Measured properties

## BiOBr (PbFCl type, P4/nmm, 6 atoms per cell)
Lab-measured results
cell volume V: 123.9 Å³, or 20.64 Å³ per atom

## BeF2 (trigonal, α-quartz type, P3121, 9 atoms per cell)
Lab-measured results
cell volume V: 100.7 Å³, or 11.19 Å³ per atom

## CsSi2BO6 (I41/acd, 160 atoms per cell, diffraction)
Lab-measured results
cell volume V: 2186 Å³, or 13.66 Å³ per atom

## LiSrVF6 (LiCaAlF6 type, P-31c, 18 atoms per cell)
Lab-measured results
cell volume V: 243.5 Å³, or 13.53 Å³ per atom

## Er4Os7Ge6 (U4Re7Si6 type, Im-3m, 34 atoms per cell)
Lab-measured results
cell volume V: 574.7 Å³, or 16.90 Å³ per atom

## CdSm (CsCl type, Pm-3m, Z = 1, 298 K)
Lab-measured results
cell volume V: 53.97 Å³, or 26.98 Å³ per atom

## GaP (F-43m, Z = 4, 300 K)
Lab-measured results
cell volume V: 161.8 Å³, or 20.22 Å³ per atom

## C3H7O3 (P21, 52 atoms per cell, 100 K, diffraction)
Lab-measured results
cell volume V: 397 Å³, or 7.64 Å³ per atom